Computed values

| Formula | Symmetry | Case | Method | Remark | Static dielectric constant ε$_0$ | observed |
|---|---|---|---|---|---|---|
| Mg4InGaNb2N8 | Pm | - | DFT-r2SCAN | - | 10.7 | - |
| monoclinic ZrSi$_2$O$_6$ | C2/c | - | DFT-r2SCAN | - | 7.4 | - |
| orthorhombic SrAl$_2$S$_2$Se$_2$ | Cccm | - | DFT-PBEsol | - | 9.2 | - |
| trigonal LaGeTaO$_6$ | P$\bar{3}$1c | - | DFT-r2SCAN | - | 22.6 | - |
| AsPO5 | P212121 | - | DFT-r2SCAN | - | 7.9 | - |
| Mg2ZrSnO6 | R3 | - | DFT-r2SCAN | - | 14.1 | - |
| tetragonal Mg$_4$SnSiO$_8$ | I$\bar{4}$ | - | r²SCAN+D3(BJ)-ATM | - | 9.0 | - |
| ZnAl2VO6 | C2/c | - | r²SCAN+U and HSE06 | - | 18.1 | - |
| cubic SrMnO$_3$ | - | - | r²SCAN+U and HSE06 | - | 94.2 | static permittivity = 110 (5 K, dielectric measurement at 1 MHz) |
| Bi2MgF12 | P-1 | - | r²SCAN and r²SCAN+rVV10 | - | 5.7 | - |
| rhombohedral LuBiO$_3$ | R3c | - | DFT-PBEsol | - | 41.3 | - |
| monoclinic NiMnIn$_2$O$_6$ | P2$_1$/c | - | r²SCAN+U and PBEsol+U | - | 24.3 | - |
| cubic BaSiF$_6$ | Fm$\bar{3}$m | - | DFT-PBEsol | - | 4.8 | - |
| T′-Nd2CuO4 | I4/mmm | - | PBEsol+U | on the crystal relaxed again in that, with a U of 7 eV on Cu | 19.1 | static permittivity = 19.3 (single crystal, in the basal plane, 300 K, infrared reflectance) |
| orthorhombic CdZn$_3$S$_2$Se$_2$ | Amm2 | using the MgZn$_3$S$_2$Se$_2$ cell parameters | DFT-PBEsol | doubtful | 9.8 | - |
| monoclinic MgMn$_3$CrO$_8$ | Cm | - | r²SCAN+U and HSE06 | - | 10.8 | - |